Simulation summary

CsNa(NH2)2 [#154] by r²SCAN → average Bader volume of Cs 39.8 Å³, average Bader volume of Na 9.0 Å³, average Bader volume of N 21.8 Å³, average Bader volume of H 5.5 Å³
Mn2Al3 [#213] by r²SCAN → shear modulus 61.6 GPa, elastic modulus 149 GPa, ν 0.21, theoretical density 4.54 g/cm^3, bulk modulus under hydrostatic loading 84.2 GPa, AU 0.13
Mo3AuN [#221] by r²SCAN → spectral reflectance R(λ) at 450 nm 56 %, spectral reflectance R(λ) at 550 nm 62 %, spectral reflectance R(λ) at 633 nm 62 %, spectral reflectance R(λ) at 650 nm 63 %
B-gadolinium(III) oxide by r²SCAN → coefficient of thermal expansion (CTE) in the a direction at 300 K 7.0 10⁻⁶/K, b-axis CTE at 300 K 10.7 10⁻⁶/K, αc(300 K) 7.8 10⁻⁶/K [observed: linear thermal expansion coefficient = 10.5 10⁻⁶/K (monoclinic, mean), linear thermal expansion coefficient = 13.9 10⁻⁶/K (along c, 293 to 1173 K, high-temperature X-ray diffraction)]
SrY3Te4 [#221] by r²SCAN+rVV10 → cell volume per atom 30.5 Å^3/atom
NaYTe4O10 [#133] by HSE06+D3 → computed bandgap energy 4.57 eV
PdAu3H [#156] by r²SCAN → net magnetic moment μ 0.00 μB/atom
monoclinic HfO2 [P21/c], F on O's site next to a vacancy of Hf by r²SCAN (remark: the host may rearrange around F_O–v_Hf(+2); a lower state of F_O–v_Hf(+2) may be missing; the host may rearrange around F_O–v_Hf(+1)) → ε(+1/+2) − Ev -0.14 eV
CaMnO3 [Pnma], (001) surface, ending in 2 O over O by r²SCAN+U → local magnetic moment of the topmost Mn atoms 2.34 μB
TiAgAl2 [P4/mmm] by r²SCAN → Drude plasma frequency 4.40 eV, Fermi velocity vF (rms) 4.62 ×10⁵ m/s, product of resistivity and mean free path 13.0 ×10⁻¹⁶ Ω m², plasma frequency along the direction where it is lowest 4.28 eV, maximum plasma frequency 4.62 eV, electrical resistivity times electron mean free path (ρ·λ) for transport along the best axis 12.3 ×10⁻¹⁶ Ω m²
Ba2CaFeO6 [#225] by r²SCAN+U → average Bader volume of Ba 22.2 Å³, average Bader volume of Ca 10.7 Å³, average Bader volume of Fe 6.1 Å³, average Bader volume of O 13.1 Å³
Mg2TiAlB8 [#47] by r²SCAN → bulk modulus K 187 GPa